## Ba$_3$OSe$_2$ (P$\bar{3}$m1), on the lattice of Ba3OS2
HSE06 hybrid DFT results
calculated band gap: 2.62 eV

## Ba$_3$PtAg$_2$ (P2/m)
r2SCAN meta-GGA results
electric field gradient (EFG) V$_{zz}$ at silver nuclei: -6.69 ×10²¹ V/m²
EFG asymmetry parameter η at the Ag site: 0.52

## Au$_2$TaAl (P4mm)
r2SCAN meta-GGA results
avg. Bader vol. (Au): 20.3 Å^3
avg. Bader vol. (Ta): 17.5 Å^3
avg. Bader vol. (Al): 8.9 Å^3

## MnRuI$_6$ (C2/m)
r2SCAN+rVV10 results
magnetic moment: 0.81 μB per atom

## BaGa$_2$Si$_2$ (Cmcm)
r2SCAN meta-GGA results
interband ε$_2$ at 3 eV: 26
interband ε$_2$ at 5 eV: 7.6

## YBiO3 (R3c)
r2SCAN meta-GGA results
theoretical density: 7.23 g/cm³
energy relative to the most stable decomposition products: 65 meV/atom
cohesive energy per atom: 5.52 eV atom⁻¹

## ZrRh$_4$Zn$_2$Al (P4/mmm)
r2SCAN meta-GGA results
C$_{abs}$/V of a small sphere in water (400–700 nm): 12 μm²/μm³
C$_{abs}$/V of a small sphere in water (700–1350 nm): 5.2 μm²/μm³

## SrFe2Sn2 (Pmmn)
r2SCAN meta-GGA results
worst-axis ρ$_{0λ}$: 55.7 ×10⁻¹⁶ Ω m²

## In$_2$Ga$_5$As$_7$ (R3m)
HLE16 results
remark: doubtful: the gap is so narrow that the bands may be crossed or inverted
calculated E$_g$^dir: 0.135 eV

## Sr$_2$AuScO$_4$ (I4/mcm)
r2SCAN meta-GGA results
calculated band gap: 2.10 eV

## Y4Pd3Si (Pmm2)
r2SCAN meta-GGA results
hyperbolic spectral bandwidth Δ(ħω): 0.00 eV
mean imaginary dielectric constant ε₂ due to interband transitions at wavelengths of 800 to 2500 nm: 33

## Mg3ZnSe4 (P-43m)
r2SCAN+rVV10 results
B/G: 2.83
P-wave velocity V$_P$: 4.62 km/s
shear-wave speed c$_s$: 2.26 km/s
Debye sound velocity v$_D$: 2.54 km/s
Debye temperature θ$_D$: 258 K
minimum lattice contribution to the thermal conductivity: 0.59 W/(m K)

## Ni$_{14}$IrSn (Amm2)
r2SCAN meta-GGA results
Fermi-level DOS including spin-orbit effects: 1.12 per eV per atom

## titanium dioxide-B, +2.25% shear strain between [001] and [010]
GFN1-xTB (tight binding) results
E(ε) − E(0): 1.175 meV/atom
shear stress: 1.588 GPa

## HfMo$_2$ (110)/Pd$_5$B$_2$ (100)
r2SCAN+rVV10 results
work of separation W$_{sep}$: 4.50 J m⁻²
shortest nearest-neighbour distance across the interface: 2.19 Å
work function of HfMo$_2$ minus that of Pd$_5$B$_2$: -0.73 eV

## LaPS$_4$ (P2$_1$/c)
r2SCAN+rVV10 results
volume: 25.8 Å³ per atom

## LuInSe$_2$ (R$\bar{3}$m)
r2SCAN meta-GGA results
magnetic moment: 0.00 μB per atom

## Ti$_2$TaSi$_2$ (P4/mbm)
r2SCAN meta-GGA results
absolute value of eQV_zz/h at the tantalum nucleus: 20.4 MHz
highest Ta NQR frequency: 4.38 MHz
electric field gradient (EFG) V$_{zz}$ at silicon nuclei: -2.15 ×10²¹ V/m²
EFG asymmetry parameter η at the Si site: 0.15

## NbVO$_5$ (P2$_1$/m), (010) facet, 5.5 Å film
HISS results
calculated E$_g$^dir: 4.677 eV

## Y$_2$CoGe$_4$ (Amm2)
r2SCAN meta-GGA results
G-modulus: 55.5 GPa
Young's modulus: 139 GPa
Poisson's ratio ν: 0.25
theoretical density: 6.53 g/cm³
bulk modulus: 91.4 GPa
A$_U$: 0.13

## Y3ScS6 (R3)
r2SCAN meta-GGA results
formation energy per atom: -2.32 eV atom⁻¹

## Cs$_2$Cu$_2$MgBr$_6$ (C2/m)
r2SCAN+rVV10 results
energy above the ground-state hull: 48 meV/atom
cohesive energy per atom: 3.19 eV atom⁻¹
theoretical density: 4.51 g/cm³

## Sr$_3$LaBiCu$_2$HgO$_{10}$ (P1)
r2SCAN+U results
Fermi-level DOS including spin-orbit effects: 0.10 per eV per atom

## Sr$_2$ZnO$_3$ (Pnma), Sr-on-Zn antisite defect, in the growth that favours it most
r2SCAN with HSE06 band edges results
formation energy (E$_F$ = E$_g$/2): 1.88 eV

## C5H12Br3Cu2N (P-1)
r2SCAN+rVV10 results
electric field gradient (EFG) V$_{zz}$ at nitrogen nuclei: -1.14 ×10²¹ V/m²
EFG asymmetry parameter η at the N site: 0.90
absolute value of eQV_zz/h at the nitrogen nucleus: 0.562 MHz
highest N NQR frequency: 0.548 MHz

## Ti$_2$NbMo$_2$ (R$\bar{3}$m)
r2SCAN meta-GGA results
theoretical density: 7.69 g/cm³
energy relative to the most stable decomposition products: -1 meV/atom
cohesive energy per atom: 5.52 eV atom⁻¹
N(E$_F$): 1.07 per eV per atom

## glassy germanium-arsenic-selenium (31 at.% Ge, 8 at.% As and 61 at.% Se)
HSE06 hybrid DFT results
remark: a learned potential made the glass
calculated band gap excluding tail states: 2.092 eV

## half-Heusler yttrium platinum antimonide, on the r2SCAN structure
HSE06 with spin-orbit coupling results
calculated minimum direct energy gap: 0.57 eV
measured: band gap = 0.16 eV (high-temperature resistivity)

## Li$_2$GeSe$_3$ (Imm2)
PBEsol+D3 results
frequency of the lowest Γ-point optical mode (negative values denote imaginary frequencies): 33.92 cm^-1

## CdS (cadmium sulfide) (Pmmn)
r2SCAN+rVV10 results
energy separation ΔE to the next valence band: 0.00 eV

## CrHfVO$_6$ (P4$_2$nm)
r2SCAN+U shifted to the HSE06 gap results
n(0): 2.60
high-frequency relative permittivity: 6.76
refractive index n (λ = 589 nm): 3.04
double refraction at long wavelengths: 0.154
birefringence at 589 nm: 0.129
lowest photon energy with direct absorption coefficient α$_{dir}$ ≥ 1 μm⁻¹: 2.22 eV

## Ba8PdPtAg2 (P2/m)
r2SCAN meta-GGA results
C44: 9.6 GPa
C55: 10.1 GPa
C66: 7.9 GPa
C15: 0.0 GPa
C25: 1.5 GPa
C35: -0.4 GPa